{"formula": "Ir4Mg", "sg": "No. 87", "xc": "r²SCAN", "unscreened free-carrier plasma energy ħω_p [eV]": 3.29, "minimum Drude plasma frequency over polarization directions [eV]": 2.99, "plasmonic FOM (−Re ε/Im ε) at 633 nm": 0.04, "solar absorptivity of the opaque material [%]": 31, "daylight transmittance of a 10 nm film [%]": 8, "spectral width of the hyperbolic regime [eV]": 0.00}
{"formula": "K2GaO2F", "sg": "P-3m1", "xc": "PBE0", "calculated minimum direct energy gap [eV]": 5.811}
{"formula": "ordered BeSe0.5S0.5", "sg": "No. 122", "case": "sulfur antisite on the selenium site, growth conditions giving the lowest defect formation energy", "xc": "r2SCAN with HSE06 band edges", "formation energy E_f of the defect with charge 0 for a Fermi level at the top of the valence band [eV]": 0.03}
{"formula": "Cs4AgAuO", "sg": "P21/m", "xc": "r²SCAN", "⟨q_Bader⟩(Cs) [e]": 0.74, "⟨q_Bader⟩(Ag) [e]": -0.75, "⟨q_Bader⟩(Au) [e]": -0.79, "⟨q_Bader⟩(O) [e]": -1.41}
{"formula": "cadmium germanium phosphide chalcopyrite", "case": "+1.5% biaxial strain parallel to (001)", "xc": "GLLB-SC", "calculated energy gap [eV]": 1.4, "experiment": "unstrained CdGeP2 (I-42d): band gap 1.72 eV"}
{"formula": "Hf2V2C3N", "sg": "R-3m", "xc": "GGA-PBEsol", "lowest zone-centre optic mode frequency (negative when imaginary) [cm-1]": 94.94}
{"formula": "Ga4PAs2Sb", "sg": "Pmm2", "xc": "r²SCAN", "ΔHf [eV/atom]": -0.4}
{"formula": "La4NS3Cl3", "sg": "No. 186", "xc": "r²SCAN", "highest LO frequency of the IR-active modes [cm-1]": 505}
{"formula": "PdCoTi6", "sg": "No. 139", "xc": "SevenNet-l3i5 (machine-learned potential)", "remark": "doubtful: it relaxed to a cell whose proportions differ from the given one's by over 8%", "polycrystalline shear modulus in the Voigt-Reuss-Hill approximation [GPa]": 29.49, "VRH Young's modulus [GPa]": 82.36, "elastic constant C11 [GPa]": 202.6, "elastic constant C12 [GPa]": 98.77, "elastic constant C13 [GPa]": 116.2, "elastic constant C33 [GPa]": 141.5}
{"formula": "MgCdSe2", "sg": "P-4m2", "xc": "r²SCAN", "lowest zone-centre optic mode frequency (negative when imaginary) [cm-1]": 61.35, "mean phonon thermal conductivity κph at a temperature of 300 K [W/m·K]": 8.055, "κph(300 K) perpendicular to the c axis [W/m·K]": 8.510, "lattice thermal conductivity in the c direction at 300 K [W/m·K]": 7.143, "isotopically pure lattice thermal conductivity κ_pure at 300 K, averaged over x, y and z [W/m·K]": 8.356}
{"formula": "Bi2Mg2Sr", "sg": "No. 139", "xc": "r2SCAN+SOC", "valence-band spin splitting [meV]": 0.00, "spin-splitting coefficient αVB [eV Å]": 0.00, "spin splitting ΔCB [meV]": 0.00, "k-linear conduction-band spin-splitting coefficient [eV Å]": 0.00}
{"formula": "Rb2CdF2Br2", "sg": "I4/mmm", "case": "on the lattice of Rb2CdF2Cl2", "xc": "WC", "lowest zone-centre optic mode frequency (negative when imaginary) [cm-1]": 41.59}
{"formula": "RhFe3Ca2As4", "sg": "No. 132", "xc": "r²SCAN", "volume [Å3/atom]": 18}
{"formula": "Cu3SrGe4O12", "sg": "No. 204", "case": "+2% biaxial strain parallel to (001)", "xc": "MGGAC", "magnetization M [μB per atom]": 0.1}
{"formula": "Al5Ag12Ca2", "sg": "No. 166", "xc": "r²SCAN", "volume [Å3/atom]": 19}
{"formula": "Pd2Eu5", "sg": "No. 15", "xc": "r²SCAN", "Drude plasma energy ħΩ_p [eV]": 1.65, "root mean square (RMS) electron velocity on the Fermi surface [×10⁵ m/s]": 2.05, "bulk resistivity × electron mean free path [×10⁻¹⁶ Ω m²]": 42.4, "lowest plasma frequency ωp [eV]": 1.46, "largest principal plasma frequency [eV]": 1.79, "ρλ along the most favorable axis [×10⁻¹⁶ Ω m²]": 35.7}
{"formula": "SrBa2O3", "sg": "No. 71", "case": "interstitial strontium, growth conditions giving the lowest defect formation energy", "xc": "r2SCAN with HSE06 band edges", "remark": "further charges may be stable", "formation energy E_f of the defect with charge 0 for a Fermi level at the top of the valence band [eV]": 5.57}
{"formula": "CuAuGaAlTe4", "sg": "I-4", "case": "temperature: 600, bands: hse06, carriers: holes, doping: 19", "xc": "strained cells' stresses (r2SCAN+rVV10)", "longitudinal elastic constant supplied to AMSET [GPa]": 90}
{"formula": "ZnBe2BaB2O6F2", "sg": "No. 147", "case": "neutral missing fluorine atom, supercell of 42 atoms", "xc": "optPBE-vdW", "total spin magnetic moment of the cell [μ_B]": 1, "maximum atom-resolved spin moment [μ_B]": 0.102}
{"formula": "Co5Te4O12Br2", "sg": "No. 15", "xc": "r2SCAN+U+rVV10", "volume [Å3/atom]": 15}
{"formula": "ordered Mo0.375W0.625", "sg": "No. 65", "xc": "HSE", "calculated energy gap [eV]": 0.0}
{"formula": "Sr3Cu2Sc2O5S2", "sg": "I4/mmm", "xc": "r2SCAN+rVV10", "B0 [GPa]": 104}
{"formula": "SrMg2Sn2", "sg": "I4/mmm", "xc": "MACE-MPA-0 (machine-learned potential)", "B0 [GPa]": 35}
{"formula": "La4Zr3O12", "sg": "P1", "case": "Mg on La's site, site 1a at 0.56 0.09 0.26, in the growth that favours it most", "xc": "r2SCAN with HSE06 band edges", "remark": "further charges may be stable", "formation energy E_f of the defect with charge +1 for a Fermi level at the top of the valence band [eV]": 1.54, "formation energy E_f of the defect with charge 0 for a Fermi level at the top of the valence band [eV]": 2.52, "formation energy E_f of the defect with charge -1 for a Fermi level at the top of the valence band [eV]": 3.51}
{"formula": "ZnF3", "sg": "No. 167", "case": "absolute temperature 300 K", "xc": "r²SCAN", "remark": "metallic, and in good metals electrons carry most of the heat; the lattice part leaves out scattering by electrons, so may be too high", "lattice contribution to the thermal conductivity along a within one grain of size 100 nm [W/m·K]": 3.8, "single-grain lattice thermal conductivity κl (b axis, 100 nm grain) [W/m·K]": 3.8, "intragranular κ_lat along the c axis (grain size 100 nm) [W/m·K]": 5.8}
{"formula": "SnTiSe3", "sg": "No. 11", "xc": "r2SCAN+rVV10", "Drude plasma energy ħΩ_p [eV]": 1.16, "root mean square (RMS) electron velocity on the Fermi surface [×10⁵ m/s]": 2.22, "bulk resistivity × electron mean free path [×10⁻¹⁶ Ω m²]": 94.7, "lowest plasma frequency ωp [eV]": 0.66, "largest principal plasma frequency [eV]": 1.39, "ρλ along the most favorable axis [×10⁻¹⁶ Ω m²]": 60.0}
{"formula": "AlRu6Ti", "sg": "No. 25", "xc": "vdW-DF-C09", "volume [Å3/atom]": 14}
{"formula": "Rh2Y (20-23) surface", "sg": "No. 194", "xc": "r2SCAN+rVV10", "specific surface energy [J/m^2]": 2.2}
{"formula": "ZnAuAg2", "sg": "No. 139", "xc": "r²SCAN", "resistivity–mean free path product along the worst axis [×10⁻¹⁶ Ω m²]": 11.2}
{"formula": "BeRbP", "sg": "No. 187", "case": "constrained to the RbBeAs lattice", "xc": "r²SCAN", "lowest zone-centre optic mode frequency (negative when imaginary) [cm-1]": 98.94}
{"formula": "Al4Zn3AgBa2", "sg": "No. 115", "xc": "r²SCAN", "spectral reflectance R(λ) at 450 nm [%]": 52, "spectral reflectance R(λ) at 550 nm [%]": 55, "spectral reflectance R(λ) at 633 nm [%]": 54, "spectral reflectance R(λ) at 650 nm [%]": 54}
{"formula": "VFe6Al", "sg": "P4/mmm", "xc": "r²SCAN", "shear modulus G [GPa]": 81.9, "modulus of elasticity in tension [GPa]": 209, "Poisson's ratio (μ)": 0.28, "mass density [g/cm^3]": 7.07, "inverse volume compressibility [GPa]": 154, "Ranganathan–Ostoja-Starzewski anisotropy index": 1.4}